First-principles data

[r²SCAN] BaRh2GeAs in I4mm: colour CIELAB (L*) = 72, colour CIELAB (a*) = 3, colour CIELAB (b*) = 7, colour CIELAB (C*) = 8
[r²SCAN] Nb4AlC2Sb in P-6m2: bulk modulus = 180 GPa
[r²SCAN] Au5Zn2Al in Pbam: formation energy = -0.2 eV/atom
[r²SCAN] Ta2Nb10InSn3 in Pmmm: absorption of a small sphere in water (400 to 700 nm) = 11 μm²/μm³, absorption of a small sphere in water (700 to 1350 nm) = 4.6 μm²/μm³
[r²SCAN] fcc thulium (remark: metallic, and in good metals electrons carry most of the heat): bulk over shear modulus = 1.91, longitudinal sound speed = 2.73 km/s, transverse sound speed = 1.52 km/s, mean sound speed = 1.69 km/s, Debye temperature = 162 K, minimum lattice thermal conductivity = 0.33 W/(m K); vs lab value: Tm (P63/mmc): longitudinal speed of sound 3.009 km/s (293 K), transverse speed of sound 1.77 km/s, Debye temperature 200 K (low-temperature limit)
[r2SCAN+rVV10] Ni5AsSe2 in I4/mmm: interband ε2 (0.5 eV) = 21, interband ε2 (0.75 eV) = 25, interband ε2 (1 eV) = 27, interband ε2 (1.25 eV) = 29, interband ε2 (1.5 eV) = 31, interband ε2 (2 eV) = 19
[r²SCAN] Pd2As in P-62m: net magnetic moment = 0.0 μB/atom
[r2SCAN+rVV10 with HSE06 band edges] AgAlTeSe in I212121, N_Se: unpaired electrons (charge 0) = 1, unpaired electrons (charge -1) = 0.00
[HSE06+BSE] RbScS2O8 in P-3m1: binding energy of the lowest direct exciton = 1.457 eV, energy of the lowest bright exciton = 5.104 eV, refractive index at 589 nm with excitons = 1.675; vs lab value: RbScS2O8 (phase not stated): refractive index 1.55 (single crystal, at 589 nm, greatest principal value)
[r²SCAN] Hf2TiSe4 in C2/m: quadrupole coupling size (Ti) = 15.4 MHz, highest NQR line (Ti) = 3.10 MHz
[DD-RSH-CAM] magnesia in Fm-3m, C_O: emission width at 300 K (hole capture at charge -1) = 0.75 eV
[HSE06] C5H8Cl3MnNO in P21/c: calculated least direct gap = 3.21 eV
[r2SCAN+U+rVV10] Cu2MnI4 in P-42m: formation energy = -0.4 eV/atom
[r2SCAN+rVV10] MgSnAs2 in P-4m2: volume = 27 Å³/atom
[r2SCAN with spin–orbit coupling] C9H18N4O2 in P-1: valence spin splitting = 0.00 meV, valence spin splitting coefficient α = 0.00 eV Å, conduction spin splitting = 0.00 meV, conduction spin splitting coefficient α = 0.00 eV Å
[r2SCAN+rVV10] SrZn2Sb2 in Amm2: states at the Fermi level = 0.081 per eV per atom
[r2SCAN+U] K4NpPu3O12 in C2/m: calculated band gap with spin-orbit coupling = 1.25 eV
[r2SCAN+rVV10] Cs3KAu2Bi2 in Pm: formation energy = -0.5 eV/atom
[r²SCAN] Ca2Pt2O7 in Fd-3m: absorption of a small sphere in water (400 to 700 nm) = 3.3 μm²/μm³, absorption of a small sphere in water (700 to 1350 nm) = 15 μm²/μm³
[r2SCAN+rVV10] Hf5Si3N in P63/mcm: elongation of the equilibrium shape = 1, flatness of the equilibrium shape = 1.1, share of the equilibrium shape on its main form of face = 45 %, mean surface energy of the equilibrium shape = 2.394 J/m², formation energy of a 5 nm particle = -0.840 eV per atom, sphericity of the equilibrium shape = 0.96
[r²SCAN] YScCu2O2Te2 in P4mm (remark: doubtful): hole mass (harmonic mean over directions) = 0.473 m_e
[r²SCAN] ZrTi3N4 in Pm-3m: permittivity at 633 nm (ε1) = -8.6, permittivity at 633 nm (ε2) = 2.1
[HSE06+D3] ZnGa2GeN4 in Pmn21: volume = 11 Å³/atom
[r²SCAN] LaY2AlC in P4/mmm: interband ε2 (0.5 eV) = 27, interband ε2 (0.75 eV) = 21, interband ε2 (1 eV) = 17, interband ε2 (1.25 eV) = 17, interband ε2 (1.5 eV) = 20, interband ε2 (2 eV) = 18
[r2SCAN+rVV10 with HSE06 band edges] Cmcm YBO3(100) on P42/mnm MgF2(110): valence offset (film less substrate) = 2.62 eV, conduction offset (film less substrate) = 0.108 eV
[r²SCAN] AlB2-type yttrium diboride: highest phonon frequency = 683 cm-1, mean phonon frequency = 405 cm-1, Debye temperature of the mean phonon frequency = 776 K, widest phonon gap = 75 cm-1, zero point energy = 75.3 meV/atom, isochoric specific heat at 298 K = 0.487 J/(g K)
[r²SCAN] Y2Pt3Zn in P63/mmc (remark: metallic, and in good metals electrons carry most of the heat): bulk over shear modulus = 2.33, longitudinal sound speed = 4.34 km/s, transverse sound speed = 2.27 km/s, mean sound speed = 2.54 km/s, Debye temperature = 286 K, minimum lattice thermal conductivity = 0.71 W/(m K)
[r²SCAN] MgTiNi2Sb2 in I-42d: mean Bader basin volume (Mg) = 5.8 Å³, mean Bader basin volume (Ti) = 11.1 Å³, mean Bader basin volume (Ni) = 16.8 Å³, mean Bader basin volume (Sb) = 27.6 Å³
[r²SCAN] Sr2CaS3 in P-3m1: lowest optical phonon at the zone centre (negative if imaginary) = 92.33 cm⁻¹, mean lattice thermal conductivity at 300 K = 7.568 W/(m K), lattice thermal conductivity across the c axis at 300 K = 8.001 W/(m K), lattice thermal conductivity along the c axis at 300 K = 6.704 W/(m K), mean lattice thermal conductivity at 300 K with a single isotope of each element = 7.670 W/(m K)
[HSE06] Ruddlesden-Popper SrSm2Al2O7, hole carriers: Seebeck coefficient at 600 K (doping 1e+18 per cm³) = 727 μV/K, Seebeck coefficient at 600 K (doping 1e+19 per cm³) = 529 μV/K, Seebeck coefficient at 600 K (doping 1e+20 per cm³) = 334 μV/K, Seebeck coefficient at 600 K (doping 1e+21 per cm³) = 164 μV/K
[r2SCAN with HSE06 band edges] gamma-germanium(IV) nitride in Fd-3m, Ge_N: unpaired electrons (charge +3) = 0.00, unpaired electrons (charge 0) = 1, unpaired electrons (charge -1) = 0.00
[r²SCAN] barium dioxide in P21/c: mean Bader charge (Ba) = 1.58 e, mean Bader charge (O) = -0.79 e